Simulation summary

Task: estimate the GGA-PBE result for B1 LaS.
Answer: volume 25.6 Å³ per atom
As measured, it has a volume of 25.08 Å³/atom (diffraction).

Task: estimate the r²SCAN result for Tl₂Sn₂S₃ in C2/c, no. 15.
Answer: volume 28.7 Å³ per atom

Q: What does r²SCAN give for BaW₂P₂ in Amm2, no. 38?
A: The volume is 24.8 Å³ per atom.

Task: estimate the r²SCAN+rVV10 result for Ra2SrBr6 in I4/mmm.
Answer: volume 37.9 Å³ per atom

Task: estimate the r²SCAN result for LiLaSn in P6₃mc, no. 186.
Answer: volume 27.1 Å³ per atom

Q: What does MACE-MPA-0 (machine-learned potential) give for TaNF in Cmmm, no. 65?
A: The volume is 12.8 Å³ per atom.

Task: estimate the r²SCAN result for TiSnSb in Fmmm.
Answer: volume 21.8 Å³ per atom
As measured, TiSnSb (Fddd) has a volume of 21.56 Å³/atom (diffraction).

Q: What does r²SCAN give for Li₄AgB₄ in P3̄m1, no. 164?
A: The volume is 11.8 Å³ per atom.

Q: What does r²SCAN+U give for TiO₂ in P3̄1m, no. 162 (spin-restricted)?
A: The volume is 10.2 Å³ per atom.
In experiments on TiO2 (P42/mnm), the volume is 10.40 Å³/atom (diffraction).

Task: estimate the r²SCAN result for Ta₄WSi₃ in I4/mcm, no. 140.
Answer: volume 15.4 Å³ per atom

Task: estimate the r²SCAN result for Lu₃Ni₂ in R3̄, no. 148.
Answer: volume 20.5 Å³ per atom

Q: What does r²SCAN give for hexagonal SrNiO₃ in P6₃/mmc, no. 194?
A: The volume is 11.9 Å³ per atom.

Q: What does PET-OMat-S (machine-learned potential) give for LaNiBN in P4/nmm, no. 129?
A: The volume is 13.1 Å³ per atom.
Experimentally, it has a volume of 13.29 Å³/atom (diffraction).

Task: estimate the PET-OMAD-S (machine-learned potential) result for CaAlSiH in P3m1, no. 156 ((0001)-plane biaxial strain: -2%).
Answer: volume 16.4 Å³ per atom

Q: What does r²SCAN+rVV10 give for BaPdF₄ in Cmc2₁, no. 36?
A: The volume is 15.9 Å³ per atom.

Q: What does HSE give for NaAuO₂ in C2/m, no. 12?
A: The volume is 13.6 Å³ per atom.

Task: estimate the PET-OMat-S (machine-learned potential) result for MnCoPdNi5 in P4/mmm.
Answer: volume 11.8 Å³ per atom

Task: estimate the GGA-PBEsol result for HgZnTe2 in R3m (-1% biaxial strain in the (11-20) plane).
Answer: volume 30.9 Å³ per atom

Q: What does GGA-PBEsol give for δ′-Ti₂N?
A: The volume is 12.3 Å³ per atom.
In experiments on it, the volume is 12.58 Å³/atom (diffraction).

Q: What does PET-OMAD-S (machine-learned potential) give for B1 NaF?
A: The volume is 12.6 Å³ per atom.
In the lab, NaF (Fm-3m) shows a volume of 12.49 Å³/atom (341 K, diffraction).

Task: estimate the r²SCAN result for YFeCo4 in Cmmm.
Answer: volume 14.1 Å³ per atom

Q: What does r²SCAN give for Li₂CoS₂ in Fdd2, no. 43?
A: The volume is 17.0 Å³ per atom.

Q: What does HSE give for MgMoO₄ in F4̄3m, no. 216?
A: The volume is 25.7 Å³ per atom.
As measured, MgMoO4 (C2/m) has a volume of 13.23 Å³/atom (293 K, diffraction).

Task: estimate the MACE-MPA-0 (machine-learned potential) result for SnS₂O₆ in Pa3̄, no. 205.
Answer: volume 15.5 Å³ per atom

Q: What does GGA-PBEsol give for BaPtP in P6̄m2, no. 187?
A: The volume is 23.5 Å³ per atom.

Task: estimate the r²SCAN result for ThZnC in Cmcm, no. 63.
Answer: volume 17.7 Å³ per atom

Task: estimate the r²SCAN result for KBa2Nb3O10 in I4mm.
Answer: volume 14.7 Å³ per atom

Q: What does GGA-PBE give for ordered Hg₀.₅Cd₀.₅S in P3m1, no. 156?
A: The volume is 26.8 Å³ per atom.

Q: What does GGA-PBE give for cubic PbTiO₃ in Pm3̄m, no. 221?
A: The volume is 12.5 Å³ per atom.
As measured, PbTiO3 (P4mm) has a volume of 12.68 Å³/atom (298 K, diffraction).

Q: What does GGA-PBE give for CaCeS₂ in R3̄m, no. 166?
A: The volume is 23.5 Å³ per atom.

Task: estimate the GGA-PBE result for Ba₂AuAs in Fm3̄m, no. 225.
Answer: volume 32.2 Å³ per atom

Task: estimate the r²SCAN+rVV10 result for ZrTi₂O₆ in P3̄1m, no. 162.
Answer: volume 11.0 Å³ per atom